DFT results

1. rock salt ScP: DFT (LDA) volume 17.6 Å³/atom; vs lab value: volume 18.74 Å³/atom (diffraction)
2. Li2Rh3B2 in Pbam: DFT (r2SCAN) volume 11.0 Å³/atom
3. lanarkite (Pb$_2$O(SO$_4$)): hybrid DFT (HSE06) volume 16.1 Å³/atom; vs lab value: volume 15.61 Å³/atom (diffraction)
4. monoclinic Cu$_7$Ta$_2$Nb$_3$VO$_{18}$ in #12: DFT (r2SCAN) volume 13.2 Å³/atom
5. rhombohedral CdIn$_4$C$_4$H$_{10}$F$_{12}$ in #160: DFT (r2SCAN) volume 11.9 Å³/atom
6. Ca2AgF6 in P42/mnm: DFT (r2SCAN) volume 15.4 Å³/atom
7. Hf$_{0.519}$Sn$_{0.481}$Se$_2$ in #164, random-alloy phase: r²SCAN+rVV10 volume 26.0 Å³/atom
8. monoclinic Ba$_2$Cu(BO$_3$)$_2$ in #12: r²SCAN+U volume 13.6 Å³/atom; vs lab value: Ba2Cu(BO3)2 (Pnma): volume 14.30 Å³/atom (diffraction)
9. monoclinic Y$_7$ScO$_{12}$ in #15: DFT (r2SCAN) volume 14.5 Å³/atom
10. AuSi4 in Ccce: DFT (r2SCAN) volume 16.3 Å³/atom
11. C16H22Br6F2N2Sn in P-1: PET-MAD-S 1.6+D3(BJ) (machine-learned potential) volume 12.4 Å³/atom; vs lab value: volume 12.91 Å³/atom (296 K, diffraction)
12. Zn2SiO4 in R-3: DFT (r2SCAN) volume 12.4 Å³/atom; vs lab value: volume 12.42 Å³/atom (diffraction)
13. Tm$_2$MgSe$_4$ spinel: r²SCAN+rVV10 volume 26.9 Å³/atom
14. orthorhombic SrCuTiSe$_3$ in #63: DFT (r2SCAN) volume 21.9 Å³/atom
15. orthorhombic CsCdAlF$_6$ in #74: DFT (r2SCAN) volume 15.8 Å³/atom
16. trigonal AcCoRhO$_6$ in #149: r²SCAN+U volume 13.2 Å³/atom
17. CoPt4 in I4/mmm, -0.8% biaxial strain in the (001) plane: EAM (force field) volume 14.1 Å³/atom
18. orthorhombic Ba$_2$Ni$_2$O$_5$ in #41: r²SCAN+U volume 18.6 Å³/atom
19. hexagonal ReB$_2$: PBEsol, at 300 K with vibrations, on the crystal relaxed again in that volume 9.1 Å³/atom; vs lab value: volume 9.08 Å³/atom (diffraction)
20. monoclinic Li$_2$MnHf$_2$Se$_6$ in #12: DFT (r2SCAN) volume 22.3 Å³/atom
21. rhombohedral Y$_3$Pt$_4$ in #148: DFT (r2SCAN) volume 20.5 Å³/atom
22. cubic Li$_2$WO$_4$ in #227: hybrid DFT (HSE06) volume 10.9 Å³/atom; vs lab value: Li2WO4 (C2/c): volume 10.36 Å³/atom (diffraction)
23. hexagonal MoAu$_5$ in #189: EAM (force field) volume 17.2 Å³/atom
24. tetragonal Ca$_4$Sn$_2$N in #141: DFT (r2SCAN) volume 24.6 Å³/atom
25. monoclinic Gd(NO$_3$)(OH)$_2$ in #4: optB88-vdW volume 10.1 Å³/atom; vs lab value: volume 10.11 Å³/atom (296 K, diffraction)
26. Sr3Pt8In in R3m: DFT (r2SCAN) volume 19.4 Å³/atom
27. Y2H2FBr3 in P3m1: r²SCAN+D3(BJ) volume 19.2 Å³/atom
28. tetragonal MnPtZnGa in #119: DFT (r2SCAN) volume 14.3 Å³/atom
29. rhombohedral Hf$_2$Mn$_3$Ga in #166, at 20 GPa: DFT (r2SCAN) volume 13.1 Å³/atom
30. orthorhombic LaSc$_3$Au$_2$ in #26: DFT (r2SCAN) volume 23.6 Å³/atom
31. CaBi2O4 in C2/m: HSE06+D3 volume 16.4 Å³/atom
32. monoclinic Cd$_2$Zn$_2$TeSe$_3$ in #5: r²SCAN+rVV10 volume 26.6 Å³/atom